Simulation summary

| compound | space group | system | method | result | expt. |
|---|---|---|---|---|---|
| GaSb | - | biaxially strained by -2.4% in the (001) plane | PBEsol on HSE06 bands+SOC | electron mobility (directional average, 300 K) 1748 cm²/(V s); 300 K electron mobility averaged within the strain plane 1732 cm²/(V s); electron mobility perpendicular to the strained plane at 300 K 1780 cm²/(V s); hole mobility μ_h at 300 K (averaged over directions) 4108 cm²/(V s); average hole mobility in the strained plane at 300 K 5040 cm²/(V s); hole mobility perpendicular to the strained plane at 300 K 2244 cm²/(V s) | unstrained GaSb (ZnS type, F-43m): hole mobility = 1400 cm²/(V s); unstrained GaSb (cubic, F-43m): electron mobility = 4000 cm²/(V s) (300 K) |
| ZnCl2 | P3121 | - | r2SCAN+rVV10 | highest piezoelectric coupling k² for thickness-longitudinal vibration 1.3 %; d_33,max 14.6 pC/N; largest e_33 over all crystal orientations 0.12 C m⁻²; largest g_33 over all crystal orientations 265.8 mV m/N; hydrostatic charge constant (d_h) 0.0 pC/N; max. piezoelectric shear coefficient d_shear 32.8 pC/N | - |
| cubic Mg2Sn | - | +3% equibiaxial strain in (001), other strain components zero | PET-MAD-S 1.6 (machine-learned potential) | total energy per atom referenced to zero strain 14.83 meV/atom; ⟨σ_∥⟩ (tension positive) 2.892 GPa | - |
| SrSn2As2 | R-3m | - | r2SCAN | D_calc 5.62 g/cm^3; energy above the convex hull of competing phases -26 meV/atom; atomization energy per atom 3.44 eV per atom; electronic density of states at the Fermi level N(E_F) 0.01 per eV per atom | - |
| hexagonal diamond Si | P63/mmc | +1.5% [11-20] uniaxial strain | SCC-DFTB (tight binding) | cell volume per atom 20.5 A^3/atom | unstrained Si (Fd-3m): volume = 20.02 Å³/atom (298 K, diffraction) |
| ThCuSn | Imm2 | - | r2SCAN | cell volume per atom 23.9 A^3/atom | - |
| Sc2O2(SO4) | I-42m | - | G0W0@r2SCAN, before the exciton | calculated G0W0 band gap without excitonic effects 6.76 eV | - |
| MnSbF8 | P21 | - | r2SCAN+U+rVV10 | D_calc 4.42 g/cm^3; energy above the convex hull of competing phases 4 meV/atom | - |